DFT results

DFT-HSE06 gives NaZn4As3 (space group R-3m) a theoretical least direct gap of 0.80 eV.
a learned potential, harmonic, on a structure that the potential relaxed and DFT didn't gives Li₂GeSiO₅ (space group Cm, #8) a lowest optical phonon at Γ (negative if imaginary) by a learned potential of 57 cm⁻¹, a highest phonon at Γ without the LO shift by a learned potential of 1104 cm⁻¹, a lowest phonon among the waves that double the cell (negative if imaginary) by a learned potential of 20 cm⁻¹, a most imaginary phonon (negative, or 0 if there is none) by a learned potential of 0 cm⁻¹, a top of the phonon spectrum by a learned potential of 1155 cm⁻¹ and a mean phonon frequency by a learned potential of 470 cm⁻¹.
DFT-HSE06 predicts that P₂O₂F₄ (space group P1̄, #2) has a theoretical band gap of 7.1 eV.
spin-polarised G0W0@r2SCAN (with PBE+U's spin-orbit coupling added) predicts that cubic perovskite AgNiF3 (space group Pm-3m) (start: r²SCAN) has a band gap by G0W0 from r2SCAN with spin-orbit coupling of 3.39 eV, a splitting of the conduction edge between the spins by G0W0 from r2SCAN with spin-orbit coupling of 0.00 eV and a margin from the conduction edge up to the lowest empty d level by G0W0 from r2SCAN with spin-orbit coupling of 2.70 eV.
r2SCAN+rVV10 predicts that Nb3TeI7 (space group P3m1) has a volume of 32 Å³/atom.
DFT-r2SCAN gives CsKAu (space group Cmcm, #63) a width of the clear window above the lowest plasmon of 0.00 eV, a width of the hyperbolic range of photon energy of 0.00 eV, a chroma C* of 11, a lightness L* of 51, a redness a* of 10 and a yellowness b* of 5.
SCAN predicts that NbTa₂VC₄ (space group P4/mmm, #123) (remark: doubtful: it includes the strain energy of another functional's geometry) has a formation energy of -0.5 eV/atom.
DFT-r2SCAN predicts that MgZnO2 (space group I41/amd) has a volume of 10 Å³/atom.
DFT-r2SCAN gives Sr2FeOsO6 (space group P4/mmm) a magnetisation μ0M in r2SCAN of 0.00 T.
vdW-DF-cx predicts that ZrSi2-type hafnium disilicide has a density of states within about 0.2 eV of the Fermi level of 0.245 states/eV per atom.
rev-vdW-DF2 gives zinc-blende gallium(III) antimonide (space group F4̄3m, #216) a bulk modulus of 45 GPa. In experiments on it, the bulk modulus is 57.8 GPa (zincblende).
DFT-HSE06 gives PuAsSe (space group P4/nmm, #129) a formation energy of -1.6 eV/atom.
SCAN predicts that HfNiGe (space group F4̄3m, #216) (fixed HfNiSn cell) has a magnetic moment of 0.0 μB/atom.
DFT-r2SCAN gives CoNi₃B₂ (space group Fmm2, #42) a largest atomic moment of 1.38 μB, a magnetisation of 0.00 T, a size of the spin polarisation at Fermi level of 0.0 % and a lead of parallel spins over the best other order of -28 meV per magnetic atom.
DFT-r2SCAN predicts that TiZr₂NbN₄ (space group P6̄m2, #187) has a volume of 11 Å³/atom.
r2SCAN+U gives MnPd₂F₆ (space group Aea2, #41) a formation energy of -1.9 eV/atom.
DFT-PBEsol gives TaHfC₂ (space group R3̄m, #166) an elastic constant C13 of 175.5 GPa, an elastic constant C33 of 552.1 GPa, an elastic constant C44 of 247.4 GPa, a Poisson's ratio (Hill average) of 0.205, a longitudinal speed of sound in a polycrystal of 6.568 km/s and a transverse speed of sound in a polycrystal of 4.002 km/s.
DFT (LDA) gives NaCl-type lanthanum monoselenide a formation energy of -2.1 eV/atom. Experimentally, LaSe (Fm-3m) has a formation enthalpy of -405 kJ/mol (cubic, 298 K).
LAK predicts that MgCdTe2 (space group P-4m2) has an electron effective mass of 0.16 m_e.
SevenNet-0 (machine-learned potential) predicts that Hf2Pd (space group I4/mmm) (+1% biaxial strain in the (001) plane) has a volume of 20 Å³/atom. When unstrained Hf2Pd (I4/mmm) is measured, the volume is 19.48 Å³/atom (diffraction).
DFT-r2SCAN predicts that Zr₆CoIn₂ (space group P6̄2m, #189) has a density of 7.15 g/cm³, a cohesive energy of 5.15 eV/atom and a states at Fermi level of 0.841 per eV per atom.
DFT-r2SCAN gives LiWN₂ (space group P6₃/mmc, #194) a volume of 10 Å³/atom.
DFT-r2SCAN gives NaAuGa (space group Imm2, #44) a spin polarisation of the current, negative for the minority spin of 0.0 %, a lowest plasma frequency of any direction of 3.56 eV, a highest plasma frequency of any direction of 6.06 eV, a resistivity times mean free path of 16.9 10⁻¹⁶ Ω m², a resistivity times mean free path, along the best axis of 11.0 10⁻¹⁶ Ω m² and a resistivity times mean free path, along the worst axis of 25.0 10⁻¹⁶ Ω m².
DFT-PBEsol predicts that the (100) surface of TaNb3N4 (space group Imm2) (4.4 Å film) has a mean distance to the nearest neighbour of 2.025 Å, a distance between the film's outermost nuclei of 2.928 Å and a shortest distance between two atoms of 1.977 Å.